First-principles data

DFT-HSE06 predicts that C10H10N4O4S2 in P21/c, monoclinic has a computed band gap of 3.35 eV.
In the lab, unstrained AlN (zincblende, F-43m) shows a band gap of 5.34 eV. TM predicts that AlN in F-43m, cubic (+2% biaxial strain in the (001) plane, other dimensions held) has a computed band gap of 3.15 eV.
r²SCAN+rVV10 predicts that Ni2HfZrS6 in P3m1, trigonal has a computed band gap of 0.00 eV.
DFT-HSE06 predicts that K5Nb(CN)8 in I-4 has a computed band gap of 2.67 eV.
r²SCAN+D3(BJ)-ATM predicts that In2Ga4Te3S3 in Cm, monoclinic has a computed band gap of 1.57 eV.
In experiments on CdIn2Te4 (I-4), the band gap is 1.26 eV. PBEsol with ACBN0's U's predicts that defect chalcopyrite CdIn2Te4 (on the r2SCAN+rVV10 structure) has a computed band gap of 1.45 eV.
DFT-HSE06 predicts that PbZrP2O8 in C2/m, monoclinic has a computed band gap of 5.84 eV.
TPSS gives AuSbSe2 in R-3m (on the lattice of AuIrSe2) a computed band gap of 0.00 eV.
Experiment gives LaAlO3 (R-3c) a band gap of 5.6 eV (perovskite). DFT-HSE06 predicts that rhombohedral LaAlO3 has a computed band gap of 5.48 eV.
DFT-HSE06 predicts that Na3La2NpTe6 in C2/m, monoclinic has a computed band gap of 1.81 eV.
DFT-HSE06 predicts that Sr2AlWO6 in I4/mmm, tetragonal has a computed band gap of 1.20 eV.
DFT-r2SCAN gives Y3MgAl in P42nm a computed band gap of 0.00 eV.